Cr5F12 (C222), transition: Curie
functional: r2SCAN+U fit to orders
magnon bandwidth W from a fit to the energies of magnetic configurations: 143 meV

rock-salt PbTe (Fm-3m)
functional: rev-vdW-DF2
volume per atom: 36 Å³/atom
measured: volume 29.18 Å³/atom (diffraction)

lithium fluoride (LiF), +2% uniaxial deformation along [001]
functional: GW (G0W0@PBEsol)
computed E$_{g}$^dir: 13.41 eV
measured: unstrained LiF (Fm-3m): band gap 14.2 eV

orthorhombic In$_{2}$AsSeI (Pmn2$_{1}$)
functional: r2SCAN+rVV10
calculated density: 5.26 g/cc
E$_{compound}$ − E$_{competing}$ phases: 8 meV atom⁻¹
energy of cohesion: 3.03 eV/atom

orthorhombic RbOH·2H$_{2}$O (Pmc2$_{1}$)
functional: r2SCAN+rVV10
formation enthalpy: -1.2 eV/atom
measured: RbOH(H2O)2 (phase not stated): formation enthalpy -250.8 kcal/mol (298 K)

monoclinic ordered Hf$_{0.5}$Ti$_{0.5}$Mn$_{2}$Rh$_{3}$ (C2/m)
functional: DFT-r2SCAN
computed E$_{g}$: 0.0 eV

hafnon (hafnium(IV) silicate)
functional: PBE0
computed E$_{g}$: 8.0 eV
measured: HfSiO4 (amorphous): band gap 6.0 eV

monoclinic SrPtRh$_{2}$O$_{6}$ (C2/m)
functional: DFT-r2SCAN
formation enthalpy: -1.3 eV/atom